First-principles data

HSE06 gives ordered Cs0.5Na0.5ReO4 [P-3m1] a calculated band gap of 6.03 eV. GW (G0W0@r²SCAN) gives K2Zr(BO3)2 [R-3m] a calculated band gap of 6.53 eV. mBEEF gives Ru3FeCa2Si2P2 [Iba2] a calculated band gap of 0.00 eV. HSE06 gives ZnZrMg [P4/nmm] ((001) biaxial strain, ε = +2.4%) a calculated band gap of 0.00 eV. r²SCAN+rVV10 predicts that GaCa4N [Cmcm] has a calculated band gap of 0.00 eV. HSE06@PBE predicts that InAlMgS2Te2 [C2] (at the lattice parameters of CdAlInS2Te2) has a calculated band gap of 2.14 eV. HSE06 predicts that Ag2ScAlSe4 [Pmn21] has a calculated band gap of 2.66 eV. r2SCAN predicts that TlPdY [P-62m] has a calculated band gap of 0.00 eV. r2SCAN predicts that BaLaPd2Sn4 [Amm2] has a calculated band gap of 0.00 eV. HSE06 gives Sn3Pd2RhSc2Y [Amm2] a calculated band gap of 0.00 eV. HSE06 gives KCmW2O8 [C2/c] a calculated band gap of 4.89 eV. vdW-DF-C09 predicts that Zn2PtGe [P6_3/mmc] has a calculated band gap of 0.00 eV. As measured, unstrained SnSe2 (P-3m1) has a band gap of 1.0 eV. HSE06 gives tin(IV) selenide [I-42d] (under uniaxial strain of -1.5% in the [110] direction) a calculated band gap of 2.30 eV. In the lab, Zn2GeO4 (R-3) shows a band gap of 4.68 eV. HSE06 predicts that Zn2GeO4 [P4122] has a calculated band gap of 3.74 eV. r2SCAN gives Sn3InSr2 [Cm] a calculated band gap of 0.00 eV. PBEsol+D3(BJ) gives Li2SiSe2S [Cc] a calculated band gap of 2.72 eV. r2SCAN predicts that TiS [P63/mmc] has a calculated band gap of 0.00 eV. r2SCAN predicts that AuRhTa [I4mm] ((001) biaxial strain, ε = -1.2%) has a calculated band gap of 0.00 eV. r2SCAN gives Gd2C3N6 [R-3c] a calculated band gap of 3.90 eV. HSE06 gives CsAsP2Se7 [C2] a calculated band gap of 1.99 eV. r2SCAN gives 6H-perovskite Os2ZnBa3O9 a calculated band gap of 1.20 eV. rev-vdW-DF2 predicts that Ir2HfAl [Fm-3m] (at the lattice parameters of MgHfIr2) has a calculated band gap of 0.00 eV. HSE06 predicts that ordered LiTa0.125Nb0.875O3 [R3] has a calculated band gap of 5.51 eV. Experimentally, In0.75Ga0.25As (alloy, F-43m) has a band gap of 0.57 eV (13 K, photoluminescence). HSE06 gives luzonite-type In0.75Ga0.25As [P-43m] a calculated band gap of 0.58 eV.